Calculated properties

Compound & Symmetry & Case & Functional & Remark & Result & experiment \\
\hline
monoclinic Br$_{6}$K$_{2}$Te & - & - & r²SCAN+rVV10 & without LO-TO splitting & ω$_{max}$(Γ) 194 cm⁻¹ & - \\
ScZn$_{12}$ & No. 139 & - & r²SCAN & - & rms displacement of Sc along c at 298 K 0.090 angstrom; rms displacement of Sc perpendicular to c at 298 K 0.086 angstrom; rms displacement of Zn along c at 298 K 0.115 angstrom; rms displacement of Zn perpendicular to c at 298 K 0.099 angstrom & - \\
(Ag$_{0.75}$Cu$_{0.25}$)$_{2}$CdSiS$_{4}$ & No. 31 & random alloy & r²SCAN & - & mixing energy 7.8 meV atom⁻¹; alloy interaction parameter 0.167 eV per shared site; ρ 4.48 g/cm^3; volume expansion relative to Vegard's rule -0.2 % & - \\
CdP$_{2}$ & No. 98 & at 600 K & r²SCAN & - & median mean free path Λ of thermal energy carriers 42 nm; median heat-carrier speed 2.4 km/s; median τ of heat-carrying phonons 15 ps & - \\
CCoNa$_{5}$O$_{5}$ & No. 3 & - & HSE & - & calculated E$_{g}$ 2.73 eV & - \\
PbZr3O7 & P21/m & - & HSE & - & calculated E$_{g}$ (direct) 4.57 eV; calculated fundamental gap including spin–orbit effects 3.97 eV; calculated minimum vertical band gap in the presence of SOC 4.29 eV & - \\
BaPdS$_{2}$ & No. 63 & $\mathrm{H_{i}}$ defect, in the growth that favours it most & r²SCAN+rVV10 with HSE06 band edges & further charges may be stable & formation energy (charge +1, Fermi level at VBM) 0.44 eV; formation energy (charge 0, Fermi level at VBM) 1.44 eV; formation energy (charge -1, Fermi level at VBM) 2.84 eV; formation energy (charge -2, Fermi level at VBM) 4.56 eV & - \\
CdSe$_{2}$Te$_{2}$Zn$_{3}$ & No. 38 & - & MACE-MPA-0 (machine-learned potential) & - & volume per atom 28.3 A^3/atom & - \\
Li$_{5}$MnNi$_{4}$O$_{10}$ & No. 2 & - & r²SCAN+U & - & volume per atom 8.5 A^3/atom & - \\
PbSe(111) [Fm$\bar{3}$m]/Ga$_{2}$O$_{3}$(0001) [R$\bar{3}$c] junction & - & - & r²SCAN+rVV10 with HSE06 band edges & - & VBO (film relative to the substrate) 3.54 eV & - \\
Ga2MoO4(SeO3)2 & Pnma & - & HSE & - & calculated E$_{g}$ (direct) 4.96 eV; calculated fundamental gap including spin–orbit effects 4.95 eV & - \\
diamond cubic Si & Fd-3m & vacancy of Si next to interstitial F & HSE & - & binding energy E$_{b}$ (($\mathrm{Vac_{Si}}$–$\mathrm{F_{i}}$)[+1] from $\mathrm{Vac_{Si}}$[0] + $\mathrm{F_{i}}$[+1], isolated defects minus complex) 2.22 eV; binding energy E$_{b}$ (($\mathrm{Vac_{Si}}$–$\mathrm{F_{i}}$)[0] from $\mathrm{Vac_{Si}}$[-1] + $\mathrm{F_{i}}$[+1], isolated defects minus complex) 2.56 eV; binding energy E$_{b}$ (($\mathrm{Vac_{Si}}$–$\mathrm{F_{i}}$)[-1] from $\mathrm{Vac_{Si}}$[0] + $\mathrm{F_{i}}$[-1], isolated defects minus complex) 2.52 eV & - \\
In2Ga3P2As3 & Imm2 & -1% biaxial strain in the (001) plane & optB88-vdW & - & volume per atom 25.0 A^3/atom & - \\
kesterite Ag$_{2}$GeS$_{4}$Zn & No. 82 & holes & r²SCAN+SOC & - & S at carrier concentration 1e+18 cm⁻³ and T = 300 K 608 μV/K; S at carrier concentration 1e+19 cm⁻³ and T = 300 K 414 μV/K; S at carrier concentration 1e+20 cm⁻³ and T = 300 K 242 μV/K; S at carrier concentration 1e+21 cm⁻³ and T = 300 K 113 μV/K & - \\
Rb3Sc2Br9 & P63/mmc & - & r²SCAN+rVV10 & - & electric field gradient V$_{zz}$ at Sc 0.59 ×10²¹ V/m²; Sc-site field-gradient asymmetry parameter 0.00; magnitude of e²qQ/h at the Sc site 3.11 MHz; highest nuclear quadrupole resonance frequency of scandium 0.667 MHz & - \\
Au$_{2}$Si$_{2}$Sr & No. 139 & - & r²SCAN & - & electric field gradient V$_{zz}$ at Sr -0.19 ×10²¹ V/m²; Sr-site field-gradient asymmetry parameter 0.00; magnitude of e²qQ/h at the Sr site 1.43 MHz; highest nuclear quadrupole resonance frequency of strontium 0.239 MHz; Si-site field-gradient asymmetry parameter 0.00 & - \\
CsRbSnCl6 & P312 & - & r²SCAN+rVV10 shifted to the HSE06 gap & - & long-wavelength refractive index 1.60; electronic dielectric constant 2.56; real refractive index (589 nm) 1.62; static electronic birefringence 0.011; optical anisotropy Δn (589 nm) 0.011; constringence 37 & - \\
PSi & No. 12 & - & LC-ωPBE & - & calculated minimum direct energy gap 6.056 eV & PSi (Cmc21): band gap 1.71 eV \\
Cu2GaBS4 & I-4 & electrons & HSE06+SOC & - & maximum S²σ/τ at room temperature for abs(S) ≥ 100 μV/K 13 ×10¹⁰ W/(m K² s) & - \\
Cl$_{7}$IMn$_{3}$ & No. 8 & - & HSE & - & calculated single-spin-channel band gap 1.92 eV & - \\
AlNaP$_{2}$S$_{6}$ & No. 43 & at 600 K & r²SCAN & - & median speed of the phonons responsible for heat conduction along the hardest heat-flow direction 1.6 km/s; median lifetime of the phonons responsible for heat conduction along the hardest heat-flow direction 4.2 ps & - \\
MnF2 & Fd-3m & - & HSE & - & volume per atom 32.1 A^3/atom & MnF2 (P42/mnm): volume 13.10 Å³/atom (diffraction) \\
Zr4TiRh5 & P4/mmm & - & r²SCAN & - & electronic density of states at the Fermi level N(E$_{F}$) 1.11 per eV per atom & - \\
MnS$_{2}$Zn & No. 156 & - & r²SCAN & - & bulk modulus K 68 GPa & - \\
Mn$_{3}$O$_{8}$Sr$_{2}$ & No. 12 & - & r²SCAN+U shifted to the HSE06 gap & - & refractive index n for 589 nm light polarised nearly normal to the b–c plane 2.14; n (λ = 589 nm, E at 3° to c) 2.34; refractive index along the b axis at 589 nm 2.35 & - \\
Co$_{2}$B(110) [I4/mcm]/PrBr$_{3}$(11$\bar{2}$0) [P6$_{3}$/m] junction & - & - & r²SCAN+rVV10 & - & minimum atom–atom distance between film and substrate 2.44 angstrom; interface dipole (ID) 0.39 eV & - \\
C$_{12}$H$_{10}$N$_{2}$ & No. 7 & - & r²SCAN+rVV10 & - & m*$_{DOS}$ (electrons) 2.0 m₀; 300 K effective density of conduction-band states N$_{C}$ 7.2e+19 cm^-3; energy separation to the next conduction band 0.00 eV; hole mass 4.5 m₀; m*$_{DOS}$,h 4.3 m₀; 300 K effective density of valence-band states N$_{V}$ 2.2e+20 cm^-3 & - \\
BaSe$_{2}$Zn & No. 62 & - & r²SCAN+rVV10 & - & ρ 5.39 g/cm^3; ΔE vs. competing phases 42 meV atom⁻¹; cohesive energy 3.91 eV atom⁻¹ & - \\
Ag$_{2}$BaS$_{4}$Si & No. 23 & - & r²SCAN & - & closest Si–S contact distance 2.13 angstrom; closest Ag–S contact distance 2.50 angstrom; closest Ba–S contact distance 3.29 angstrom & - \\
Y3Pd7P4 & C2/m & - & r²SCAN & - & reflectivity (450 nm) 44 %; reflectivity (550 nm) 42 %; reflectivity (633 nm) 44 %; reflectivity (650 nm) 44 % & - \\
berndtite (S$_{2}$Sn) & No. 164 & $\mathrm{S_{Sn}}$ defect & DD-RSH-CAM & further charges may be stable & ZPL energy for electron capture by the +1 charge state 2.26 eV; relaxation energy for electron capture in charge state +1 0.38 eV; mean phonon energy of the q → q − 1 electron-capture transition with q = +1 36 meV; lower limit on the Huang–Rhys factor for electron capture by a center of charge +1 10.7; classical ΔE$_{b}$ for nonradiative electron capture at charge +1 2.31 eV; luminescence peak if a centre of charge +1 captures an electron radiatively 1.88 eV & - \\
orthorhombic Sb$_{2}$Se$_{3}$ & - & $\mathrm{H_{Se}}$ defect, site 4c at 0.37 0.25 0.55 & r²SCAN+rVV10 with HSE06 band edges & further charges may be stable & (+1/-1) defect level above the top of the valence band 0.95 eV; (+1/-1) defect level below the bottom of the conduction band 0.46 eV & - \\